Computed values

compound; space group; experiment; method; remark; result
trigonal CsTlHfCl6; P-31c; -; r2SCAN+rVV10; -; "field gradient Vzz (Cs) 4.55 ×10²¹ V/m²; field gradient's asymmetry (Cs) 0.00; quadrupole coupling size (Cs) 0.378 MHz; highest NQR line (Cs) 0.081 MHz; field gradient Vzz (Tl) 6.39 ×10²¹ V/m²; field gradient's asymmetry (Tl) 0.00"
MoFe6Al5; Immm; -; r2SCAN meta-GGA; -; "log moment slope with log volume 2.06; hydrostatic bulk modulus 120 GPa"
tetragonal CaCu2F6; I4/mmm; -; r2SCAN meta-GGA; -; hole mass (in the ab plane) 1.3 m_e
R-3m Sr3P2O8(0001) grown on P42/mnm MgF2(101); -; -; r2SCAN+rVV10; -; "work of separation 0.545 J/m²; shortest distance across 2.56 Å; interface dipole -0.435 eV"
rhombohedral HgCdS2; R3m; -; r2SCAN + spin-orbit coupling; The undoped crystal's own electrons and holes change the coefficient by 10 μV/K or more up to 10¹⁸ per cm³ at 600 K and up to 10¹⁹ at 900 K, and the second set's often at heavier doping and lower temperature too. Those values, of which some even have their sign reversed, hang on the gap, and on giving electrons and holes the same relaxation time. r2SCAN usually makes a gap too narrow. HSE06 gives these bands a gap of 1.11 eV; "undoped conductivity over relaxation time (300 K) 8.6e-05 ×10¹⁸ per Ω m s; undoped conductivity over relaxation time (600 K) 0.035 ×10¹⁸ per Ω m s; undoped conductivity over relaxation time (900 K) 0.31 ×10¹⁸ per Ω m s"
monoclinic ZrFeZn11; C2/m; -; r2SCAN meta-GGA; -; formation energy -0.12 eV/atom
orthorhombic V2O5; Pbam; V2O5 (Pmmn): volume 12.80 Å³/atom (292 K, diffraction); r2SCAN meta-GGA; -; volume 13.7 Å³/atom
orthorhombic Sr2Si; -; -; r2SCAN meta-GGA; -; mean longitudinal polar phonon 25 meV